We ran r²SCAN on Fr<sub>6</sub>Te<sub>2</sub>SeS in P3, trigonal and found that its ΔH<sub>f</sub> is -1.14 eV per atom.
When PrTm<sub>3</sub>S<sub>6</sub> in P2<sub>1</sub>/m, monoclinic is calculated with r²SCAN, the ΔH<sub>f</sub> is -2.42 eV per atom.
When C18H33N3O5 in P1 is calculated with r²SCAN+rVV10, the ΔH<sub>f</sub> is -0.26 eV per atom.
We ran AM05 on Ba<sub>3</sub>SrZnAu in Pmm2, orthorhombic (remark: doubtful: it includes the strain energy of another functional's geometry) and found that its ΔH<sub>f</sub> is -0.17 eV per atom.
We ran r²SCAN on PbBi<sub>6</sub>O<sub>12</sub> in P-1, triclinic and found that its ΔH<sub>f</sub> is -1.16 eV per atom.
We ran r²SCAN on RbHf<sub>2</sub>Ti<sub>2</sub>N<sub>5</sub> in R-3m, rhombohedral and found that its ΔH<sub>f</sub> is -1.64 eV per atom.
When Ta2NbFe8Al in P3m1 is calculated with r²SCAN, the ΔH<sub>f</sub> is -0.09 eV per atom.
We ran PET-MAD-S 1.6 (machine-learned potential) on Li<sub>2</sub>CdSiSe<sub>2</sub>STe in Cm, monoclinic and found that its ΔH<sub>f</sub> is -0.93 eV per atom.
When tetragonal NaTaO3 in P4/mbm is calculated with r²SCAN, the ΔH<sub>f</sub> is -2.90 eV per atom. In experiments on NaTaO3 (orthorhombic perovskite, Pnma), the formation enthalpy is -1378 kJ/mol (powder, 298 K, oxide melt solution calorimetry with thermochemical cycle).
We ran PBEsol on Cs<sub>3</sub>Ag<sub>2</sub>I in P4/mmm, tetragonal and found that its ΔH<sub>f</sub> is -0.43 eV per atom.
We ran r²SCAN on Ti<sub>6</sub>Mo<sub>2</sub>Zn in C2/m, monoclinic and found that its ΔH<sub>f</sub> is -0.10 eV per atom.
We ran PBEsol on CaMg<sub>2</sub>PAs in P3m1, trigonal and found that its ΔH<sub>f</sub> is -0.95 eV per atom.
We ran r²SCAN+rVV10 on Ho<sub>5</sub>NiSb<sub>2</sub> in Pnma, orthorhombic and found that its ΔH<sub>f</sub> is -0.87 eV per atom.
We ran BEEF-vdW on Ba2Ag5BiSe6 in C2/m and found that its ΔH<sub>f</sub> is -0.75 eV per atom.
When ScSbGa2O6 in Pcc2 is calculated with r²SCAN, the ΔH<sub>f</sub> is -2.26 eV per atom.
When Ba<sub>2</sub>PbBi<sub>2</sub> in Ibam, orthorhombic is calculated with r²SCAN, the ΔH<sub>f</sub> is -0.82 eV per atom.